Computed values

Q: What does r²SCAN+rVV10 give for USnBr6 (uranium tin bromide) (P-1, no. 2)?
A: The maximum sphere-projected spin moment is 1.96 μ_B.

Q: What does r²SCAN+rVV10 give for C28H20Fe2N4O20Sr (P-1)?
A: The maximum sphere-projected spin moment is 3.88 μ_B.

Task: estimate the r2SCAN result for intermetallic Y13Ru2 (P-1, no. 2).
Answer: maximum sphere-projected spin moment 0.12 μ_B

Q: What does r2SCAN give for Ti3B2 (titanium boride) (P4/mbm, no. 127)?
A: The maximum sphere-projected spin moment is 0.87 μ_B and the total energy of the lowest non-AM ordering minus that of the lowest AM ordering is -85 meV per magnetic atom.

Q: What does r2SCAN give for Ba2CeTcO6 (Fm-3m)?
A: The maximum sphere-projected spin moment is 1.62 μ_B.

Q: What does r²SCAN+rVV10 give for Ag2NiVSe4 (P-42m)?
A: The maximum sphere-projected spin moment is 0.81 μ_B.

Task: estimate the r²SCAN+U+rVV10 result for Cs2CuHgBr6 (cesium copper mercury bromide) (I4/mmm, no. 139).
Answer: maximum sphere-projected spin moment 0.42 μ_B

Task: estimate the r2SCAN result for GdCrPoO6 (P-31c).
Answer: maximum sphere-projected spin moment 6.87 μ_B and total energy of the lowest non-AM ordering minus that of the lowest AM ordering -35 meV per magnetic atom

Q: What does r2SCAN give for NbFeSi (niobium iron silicide) (P2_1/m, no. 11)?
A: The maximum sphere-projected spin moment is 2.25 μ_B.

Task: estimate the r2SCAN result for TaCoB (tantalum cobalt boride) (P2_1/m, no. 11).
Answer: maximum sphere-projected spin moment 1.03 μ_B

Q: What does r2SCAN give for YbPd3B (ytterbium palladium boride) (Pm-3m, no. 221)?
A: The maximum sphere-projected spin moment is 0.36 μ_B.

Q: What does r2SCAN give for intermetallic V8Sn (I4/mmm, no. 139)?
A: The maximum sphere-projected spin moment is 0.46 μ_B.

Q: What does r2SCAN give for intermetallic EuPtSn (Pnma, no. 62)?
A: The maximum sphere-projected spin moment is 6.75 μ_B and the total energy of the lowest non-AM ordering minus that of the lowest AM ordering is -9.8 meV per magnetic atom.

Task: estimate the r2SCAN result for GdCoGe (gadolinium cobalt germanide) (Pnma, no. 62).
Answer: maximum sphere-projected spin moment 7.12 μ_B and total energy of the lowest non-AM ordering minus that of the lowest AM ordering -14 meV per magnetic atom

Experiment gives Ca2CoTeO6 (P21/c) an ordered moment of 2.37 μB (for Co, at 2.2 K, by neutron diffraction, on a powder).
Q: What does r²SCAN+U give for Ca2CoTeO6 (P21/c)?
A: The maximum sphere-projected spin moment is 2.62 μ_B and the total energy of the lowest non-AM ordering minus that of the lowest AM ordering is -0.8 meV per magnetic atom.

Task: estimate the r²SCAN+U result for NaCaFe2Si4O12 (P1, no. 1).
Answer: maximum sphere-projected spin moment 4.02 μ_B

Q: What does r²SCAN+rVV10 give for Na3La2NpS6 (sodium lanthanum neptunium sulfide) (C2/m, no. 12)?
A: The maximum sphere-projected spin moment is 3.62 μ_B.

Task: estimate the r²SCAN+U result for CoAlIrO6 (cobalt aluminum iridium oxide) (P-31c, no. 163).
Answer: maximum sphere-projected spin moment 2.65 μ_B and total energy of the lowest non-AM ordering minus that of the lowest AM ordering -39 meV per magnetic atom

Task: estimate the r²SCAN+U result for Mn5Si2O10 (P2_1/c, no. 14).
Answer: maximum sphere-projected spin moment 4.19 μ_B, average spin splitting within 1 eV below the valence band maximum 0.020 eV and average spin splitting within 1 eV above the conduction band minimum 0.006 eV

Task: estimate the r2SCAN result for ordered Na0.5Li1.5NpS3 (C2/m, no. 12).
Answer: maximum sphere-projected spin moment 2.85 μ_B

Q: What does r2SCAN give for intermetallic Ti2CuAl (P4/mmm, no. 123)?
A: The maximum sphere-projected spin moment is 0.59 μ_B.

Q: What does r2SCAN give for intermetallic Zr8Co2Ni (C2/m, no. 12)?
A: The maximum sphere-projected spin moment is 0.45 μ_B.

Task: estimate the r2SCAN result for Mn3Ni2RhAs3 (manganese nickel rhodium arsenide) (Amm2, no. 38).
Answer: maximum sphere-projected spin moment 3.87 μ_B

Q: What does r²SCAN+U+rVV10 give for K3Na3MnBr8 (potassium sodium manganese bromide) (R-3m, no. 166)?
A: The maximum sphere-projected spin moment is 4.60 μ_B.

Q: What does r2SCAN give for intermetallic Ti6WIn (R-3m, no. 166)?
A: The maximum sphere-projected spin moment is 1.25 μ_B.

As measured, KNiAsO4 (R-3) has an ordered moment of 1.8 μB (for Ni, neutron powder diffraction).
Q: What does r²SCAN+U give for KNiAsO4 (R-3, no. 148)?
A: The maximum sphere-projected spin moment is 1.71 μ_B.

Task: estimate the r²SCAN+rVV10 result for Li2Tl2PuSe4 (lithium thallium plutonium selenide) (C2/m, no. 12).
Answer: maximum sphere-projected spin moment 4.24 μ_B

Q: What does r2SCAN give for Ti6ZnBi (Pm-3)?
A: The maximum sphere-projected spin moment is 0.52 μ_B.

Task: estimate the r²SCAN+U result for Ba4Sn3MoO12 (barium tin molybdenum oxide) (I4/mmm, no. 139).
Answer: maximum sphere-projected spin moment 1.12 μ_B

Task: estimate the r2SCAN result for intermetallic Sc6MgMn2 (Immm, no. 71).
Answer: maximum sphere-projected spin moment 3.42 μ_B

Task: estimate the r2SCAN result for intermetallic Ti2IrAu2 (Cmmm, no. 65).
Answer: maximum sphere-projected spin moment 0.51 μ_B

Task: estimate the r²SCAN+U result for Ba2FeTeO6 (C2/m, no. 12).
Answer: maximum sphere-projected spin moment 3.39 μ_B